Computed values

We ran r2SCAN+rVV10 on KAuAsS3 in C2/m and found that its energy spacing of the two uppermost valence bands is 0.22 eV.
As measured, Ga3P2Sb (alloy, F-43m) has a highest zone-centre phonon of 335 cm⁻¹ (film, Raman scattering). When Ga3P2Sb in I-4m2 (at 6 GPa) is calculated with GGA-PBEsol (remark: without LO-TO splitting), the top zone-centre optical mode is 371 cm⁻¹.
We ran r2SCAN meta-GGA on the Sr4Ni3C5 (201) surface in No. 12 (no spin) and found that its surface energy per unit area is 0.9 J m-2.
We ran r2SCAN meta-GGA on Y4GaSnO in No. 63 and found that its electric field gradient (EFG) V_zz at oxygen nuclei is 2.64 ×10²¹ V/m², its O quadrupolar asymmetry parameter η_Q is 0.01, its abs(C_Q) for O is 1.63 MHz and its highest zero-field quadrupole resonance frequency of the O nuclei is 0.490 MHz.
We ran r2SCAN with HSE06 band edges on a Si antisite on the Ti site (Si_Ti) in TiSiO4 (titanium orthosilicate) in No. 216 (in the growth that favours it most) and found that its formation energy (charge 0, Fermi level at VBM) is -0.01 eV.
We ran r2SCAN+U and HSE06 on PbMn(SO4)2 in No. 96 and found that its stiffness coefficient c11 is 125 GPa, its stiffness coefficient c12 is 53.1 GPa, its stiffness coefficient c13 is 36.1 GPa, its stiffness coefficient c33 is 146 GPa, its stiffness coefficient c44 is 19.5 GPa and its stiffness coefficient c66 is 29.3 GPa.
When Cs2N3Cl in No. 127 is calculated with SevenNet-0 (machine-learned potential), the ΔH_f is -0.8 eV atom⁻¹.
When Fe5Ge3 in No. 63 is calculated with r2SCAN meta-GGA, the ΔH_f is 0.1 eV atom⁻¹.